First-principles data

Formula	Symmetry	System	Method	Remark	Result	expt.
amorphous Ta52Ge26Ti22 oxide	-	-	r2SCAN+rVV10	a learned potential made the glass; this method failed its lab check; its conductivities tend to be low	Allen-Feldman thermal conductivity at 300 K 0.697 W/mK; thermal diffusivity D at T = 300 K 0.312 mm²/s	-
tetragonal TiPt$_{2}$Cu	#123	-	r2SCAN	-	DOS within ~0.4 eV of E$_{F}$ 0.404 states/eV per atom	-
LaMgAu2Zn	I-4m2	-	r2SCAN	-	free-carrier plasma energy without interband screening 5.42 eV; minimum unscreened plasma energy over polarizations 5.12 eV; lowest plasmon energy ħω_pl 10.54 eV; Q$_{LSP}$ (−ε′/ε″) at 633 nm 0.64; solar absorptance of an opaque sample 31 %; visible transmittance T$_{vis}$ at a film thickness of 10 nm 35 %	-
amorphous Ge39P12Se27S22	-	-	r2SCAN+rVV10	a learned potential made the glass; this method failed its lab check; its conductivities tend to be low	thermal conductivity at 600 K from Allen-Feldman theory 0.210 W/mK	-
orthorhombic RbLaF$_{4}$	#62	-	r2SCAN	without LO-TO splitting	top zone-centre optical mode 403 cm^-1	-
chalcopyrite cadmium germanium arsenide	-	(001) face, terminated by a half layer of As, with CdGe beneath	r2SCAN+rVV10	-	calculated surface electronic gap 0.16 eV	-
orthorhombic RuB$_{2}$ (ruthenium diboride)	#59	-	r2SCAN	-	λ$_{e}$-ph 0.39; relative contribution of the three lowest phonon branches to λ 48 %; T$_{c}$ 0.48 K; T$_{c}$^aniso 1.3 K; critical temperature T$_{c}$ estimated with McMillan's equation 0.57 K; critical temperature T$_{c}$ estimated with the Allen–Dynes equation 0.58 K	electron–phonon coupling constant 0.45 (polycrystal, by McMillan's formula, McMillan formula), superconducting temperature 1.5 K (by magnetic susceptibility, on a polycrystal)
1L-SnS/Ca$_{2}$N	-	-	r2SCAN+rVV10	the sheet didn't stay whole	unrelaxed work of separation W$_{sep}$ 2.262 J/m²; vertical separation d$_{z}$ at the interface 2.718 angstrom; WF of the contact 3.595 eV; vacuum level (VL) shift due to the added sheet 0.420 eV	-
orthorhombic Ta$_{3}$SiC	#62	-	r2SCAN	-	cell volume per atom 14.3 Å³/atom	-
rhombohedral Li$_{4}$RhH$_{6}$	#167	-	r2SCAN	-	absorption cross section per particle volume (C$_{abs}$/V) for a small sphere immersed in water, 400 to 700 nm 30 μm²/μm³; absorption cross section per particle volume (C$_{abs}$/V) for a small sphere immersed in water, 700 to 1350 nm 19 μm²/μm³	-
D019 Mn3Ga	P63/mmc	-	r2SCAN	-	average phonon frequency of the Mn atoms 169 cm^-1; average phonon frequency of the Ga atoms 156 cm^-1	-
cubic HfCo$_{3}$	#221	-	r2SCAN	-	lowest optical phonon frequency at Γ (imaginary shown as negative) 126.0 cm^-1	-
rhombohedral Mg$_{5}$Sn$_{3}$(CN$_{2}$)$_{2}$N$_{6}$	#166	-	PBEsol	-	bulk modulus K 147 GPa	-
orthorhombic Mo$_{4}$CuPt$_{3}$	#38	-	PBEsol	-	lowest optical phonon frequency at Γ (imaginary shown as negative) 97.33 cm^-1; λ$_{e}$-ph 0.405; electronic MFP λ$_{e}$ (T = 300 K) 4.869 nm	-
orthorhombic CsAuF$_{4}$ (cesium tetrafluoroaurate)	#71	-	HSE06	-	optical dielectric constant 2.42; refractive index (RI) 1.56; linear birefringence 0.164; normal-incidence reflectance below the band gap 0.047; clamped-ion polarisability 8.70 Å³ per formula unit	-
monoclinic Pd$_{5}$Si$_{2}$	#15	4 GPa	r2SCAN	-	a-axis length 12.79 angstrom; unit-cell parameter b 5.842 angstrom; unit cell dimension c 5.446 angstrom; ρ$_{calc}$ 9.683 g cm⁻³; mean nearest-neighbour distance 2.356 angstrom; minimum first-shell distance around Si 2.348 angstrom	-